Computed values

Calculations on Fe4Co4PtNi (Amm2) (uniaxial strain ∥ [001]: -1.5%) with SevenNet-l3i5 (machine-learned potential) yield a volume of 11 Å³ per atom.
Calculations on TmFe4Ge2 (Pnnm) with r²SCAN yield a volume of 15 Å³ per atom.
Calculations on IrSbXeF12 (Cc) with r²SCAN+rVV10 yield a volume of 15 Å³ per atom.
Calculations on gamma-P3N5 (Imm2) (uniaxial strain ∥ [100]: -2%) with PET-MAD-S 1.6 (machine-learned potential) yield a volume of 9 Å³ per atom. Experimentally, unstrained P3N5 (Imm2) has a volume of 9.25 Å³/atom (diffraction).
With r²SCAN+U, we obtain for CsTl2CeCl6 (P21/c) a volume of 36 Å³ per atom.
With r²SCAN, we obtain for MnAgCuAl (F-43m) (+2% equibiaxial strain in (001)) a volume of 15 Å³ per atom.
With PET-MAD-S 1.6 (machine-learned potential), we obtain for HfWAu8 (Cmmm) a volume of 18 Å³ per atom.
Calculations on Mg2ZrCu (P4mm) with r²SCAN yield a volume of 19 Å³ per atom.
Calculations on CsLi2CeBr6 (R-3) with r²SCAN+U yield a volume of 38 Å³ per atom.
Calculations on RuSi (C2/m) with GAM yield a volume of 14 Å³ per atom.
Calculations on CaGd3Cd12 (P-6m2) with GGA-PBEsol yield a volume of 23 Å³ per atom.
With r²SCAN+U+rVV10, we obtain for RbCu2ThCl8 (P-1) a volume of 27 Å³ per atom.
Calculations on rock-salt MgSe (Fm-3m) with vdW-DF3-opt1 yield a volume of 20 Å³ per atom.
With r²SCAN, we obtain for LaPtSn (F-43m) a volume of 27 Å³ per atom. In the lab, LaPtSn (Pnma) shows a volume of 23.63 Å³/atom (diffraction).
Calculations on Cr2FeAl (Pmmm) (+1.2% equibiaxial strain in (001)) with PET-OMat-S (machine-learned potential) yield a volume of 12 Å³ per atom.
With PET-OMAD-S (machine-learned potential), we obtain for CrB4 (Immm) (-1.6% biaxial strain in the (001) plane) a volume of 7 Å³ per atom. In experiments on unstrained CrB4 (Immm), the volume is 7.48 Å³/atom (293 K, diffraction).